DFT results

Task: estimate the LDA result for Ba2TeSe2 in I4/mmm.
Answer: orientationally averaged effective hole mass (harmonic average) 0.603 m0 and median optical transition energy 3.762 eV

Q: What does r²SCAN give for BiPSe2I2 in Pm?
A: The orientationally averaged effective hole mass (harmonic average) is 0.836 m0.

Task: estimate the r²SCAN result for orthorhombic RbFr$_3$BrCl$_3$ in Amm2, no. 38 (remark: doubtful).
Answer: orientationally averaged effective hole mass (harmonic average) 1.736 m0

Q: What does PBEsol give for monoclinic Ca$_2$SiS$_4$ in P2$_1$/m, no. 11?
A: The orientationally averaged effective hole mass (harmonic average) is 0.684 m0.

Q: What does r²SCAN give for 3R-AlCuO$_2$ (remark: doubtful: two programs disagree under PBEsol)?
A: The orientationally averaged effective hole mass (harmonic average) is 2.476 m0.
Experimentally, it has a hole mass of 0.9 m_e (delafossite 3R, single crystal, in the basal plane, 300 K, ARPES).

Q: What does HSE06 give for β-tridymite SiO$_2$ (+2.25% shear strain between [11-20] and [0001]) (remark: doubtful)?
A: The orientationally averaged effective hole mass (harmonic average) is 1.410 m0.

Task: estimate the LDA result for monoclinic Pb$_2$Cs$_2$Br$_3$Cl$_3$ in Cm, no. 8 (remark: doubtful: it relaxed to a cell whose proportions differ from the given one's by over 8%).
Answer: orientationally averaged effective hole mass (harmonic average) 0.527 m0, shear modulus (VRH average) 9.39 GPa, VRH Young's modulus 25.02 GPa, ω$_{max}$(Γ) of the simulation cell 197.3 cm-1, formation energy referenced to the Cmcm phases of CsPbBr$_3$ and CsPbCl$_3$ 3.400 meV/atom and Hill-averaged Poisson ratio 0.332

Q: What does LDA give for CaMgSeS in Amm2 (remark: doubtful)?
A: The orientationally averaged effective hole mass (harmonic average) is 0.422 m0.

Task: estimate the rev-vdW-DF2 result for triclinic PN$_2$Cl$_5$ in P1, no. 1 (at 1.5 GPa).
Answer: orientationally averaged effective hole mass (harmonic average) 2.892 m0

Task: estimate the LDA result for LiLuSiCO6 in R3.
Answer: orientationally averaged effective hole mass (harmonic average) 2.355 m0

Q: What does EV93 give for Cu2NbVO6 in R3 (remark: doubtful)?
A: The orientationally averaged effective hole mass (harmonic average) is 3.632 m0.

Task: estimate the r²SCAN+D3(BJ) result for C8H2I4O4 in C2/m.
Answer: orientationally averaged effective hole mass (harmonic average) 1.683 m0, shear modulus (VRH average) 5.67 GPa, VRH Young's modulus 14.87 GPa and Hill-averaged Poisson ratio 0.312

Q: What does PBEsol give for MgGa2S2Se2 in P1?
A: The orientationally averaged effective hole mass (harmonic average) is 0.775 m0, the shear modulus (VRH average) is 20.12 GPa, the VRH Young's modulus is 51.24 GPa, the Hill-averaged Poisson ratio is 0.274 and the isotropic aggregate V$_P$ is 4.060 km/s.

Q: What does rVV10 give for triclinic C$_4$Cl$_4$S$_3$ in P$\bar{1}$, no. 2?
A: The orientationally averaged effective hole mass (harmonic average) is 3.362 m0.

Task: estimate the r²SCAN result for B5P3AsSb in R3m.
Answer: orientationally averaged effective hole mass (harmonic average) 0.318 m0

Task: estimate the r²SCAN+D3(BJ) result for monoclinic Sn$_2$TiZrS$_2$Se$_6$ in Cm, no. 8.
Answer: orientationally averaged effective hole mass (harmonic average) 0.342 m0 and ω$_{max}$(Γ) of the simulation cell 317.7 cm-1

Q: What does PBEsol give for hexagonal CdCaNH in P6$_3$mc, no. 186?
A: The orientationally averaged effective hole mass (harmonic average) is 0.821 m0, the shear modulus (VRH average) is 41.73 GPa, the VRH Young's modulus is 103.2 GPa, the elastic constant C$_{11}$ is 150.8 GPa and the elastic constant C$_{12}$ is 39.67 GPa.

Task: estimate the PBEsol result for orthorhombic WMo$_3$Mg$_4$N$_8$ in Imm2, no. 44 (-1% biaxial strain in the (001) plane).
Answer: orientationally averaged effective hole mass (harmonic average) 0.384 m0, strain energy per atom 3.777 meV/atom and avg. in-plane stress (+ = tension) -6.190 GPa

Task: estimate the PBEsol result for brannerite-type V$_2$ZnO$_6$ (+2% uniaxial strain along [001]).
Answer: orientationally averaged effective hole mass (harmonic average) 1.346 m0

Q: What does SG4 give for monoclinic NbTaI$_6$Br$_2$ in C2, no. 5 (-0.75% uniaxial strain along [010]) (remark: doubtful: the gap is so narrow that the bands may be inverted)?
A: The orientationally averaged effective hole mass (harmonic average) is 0.719 m0.

Q: What does r²SCAN give for monoclinic PbMgCs$_2$SeS$_3$ in Cm, no. 8?
A: The orientationally averaged effective hole mass (harmonic average) is 0.780 m0, the ω$_{max}$(Γ) of the simulation cell is 320.7 cm-1 and the formation energy referenced to the I$\bar{4}$2m phases of Cs$_2$MgPbSe$_4$ and Cs$_2$MgPbS$_4$ is 2.109 meV/atom.

Task: estimate the LDA result for monoclinic C$_7$H$_3$F$_2$N in P2$_1$/m, no. 11 (at 2 GPa) (remark: doubtful).
Answer: orientationally averaged effective hole mass (harmonic average) 2.521 m0

Task: estimate the GLLB-SC result for monoclinic Zn$_2$HgCdTe$_4$ in Pm, no. 6 (-1.2% biaxial strain in the (001) plane).
Answer: orientationally averaged effective hole mass (harmonic average) 0.167 m0

Task: estimate the AK13 result for monoclinic TiHfO$_6$ in Pm, no. 6 (remark: doubtful).
Answer: orientationally averaged effective hole mass (harmonic average) 6.894 m0